DFT results

formula  space group  system  functional  remark  result  lab value
Ti5Ge2  P21/m  no spin  r²SCAN+rVV10  -  density 5.59 g/cm³; cohesive energy 5.24 eV/atom; states at Fermi level 0.613 per eV per atom  -
HfTaN2  P-3m1  -  r2SCAN  -  lattice constant a 2.999 Å; lattice constant c 5.828 Å  -
Tl2SiSe3  P-1  -2.4% biaxial strain in the (001) plane  HSE06  -  calculated smallest direct gap 2.427 eV; energy relative to the unstrained cell 2.377 meV/atom; mean in-plane stress, positive in tension -0.497 GPa  -
C5H4NBr3  C2/m, No. 12  -  r²SCAN+rVV10  -  volume 16 Å³ per atom  volume 15.90 Å³/atom (133 K, diffraction)
ScCuAg2  I-4m2  -  r2SCAN  -  interband ε2 (0.5 eV) 59; interband ε2 (0.75 eV) 53; interband ε2 (1 eV) 34; interband ε2 (1.25 eV) 17; interband ε2 (1.5 eV) 12; interband ε2 (2 eV) 9.8  -
InWTi2  P4/mmm, No. 123  -  r2SCAN  -  formation energy -0.2 eV per atom  -
SnPbTe2 (001) surface  P4/mmm, No. 123  top layer SnTe, then PbTe, from the bulk band edges  HSE06  -  surface electron affinity 3.9 eV  -
ZnCu2GeSe2S2  Pmn21, No. 31  H_i, under the most favorable growth conditions for the defect  r²SCAN with HSE06 band edges  -  formation energy with Fermi level in mid gap 1.82 eV  -
amorphous Ge0.33Ti0.27Si0.24Ta0.16Ox  -  -  r²SCAN+rVV10  a learned potential made the glass  harmonic heat capacity (500 K) 0.611 J/(g K); harmonic heat capacity (600 K) 0.640 J/(g K)  -
Rh3Mg3Ge  R-3m, No. 166  -  r2SCAN  -  shear modulus 69.0 GPa; Young's modulus 175 GPa; Poisson ratio 0.27; density 6.75 g/cm³; hydrostatic bulk modulus 125 GPa; universal anisotropy index 0.04  -
delafossite InCuO2  R-3m, No. 166  +0.75% uniaxial deformation along [11-20]  HSE06  -  calculated band gap 1.7 eV  -
PbFCl-type TbOCl  -  -  r2SCAN  -  distance to the next valence band 0.00 eV  -
Sn3CuYb5  P63/mcm, No. 193  -  r2SCAN  -  calculated band gap with spin-orbit coupling 0.00 eV  -
LiNaK2Se2  Ibam, No. 72  -  r²SCAN+rVV10  -  field gradient Vzz (Se) 2.34 ×10²¹ V/m²; field gradient's asymmetry (Se) 0.29  -
Ga5MnSc  P4/mmm, No. 123  -  r2SCAN  -  quadrupole coupling size (Mn) 4.59 MHz; highest NQR line (Mn) 1.38 MHz  -
C9H10Br2N2O3  P-1, No. 2  -  r²SCAN+rVV10  -  calculated band gap 3.4 eV  -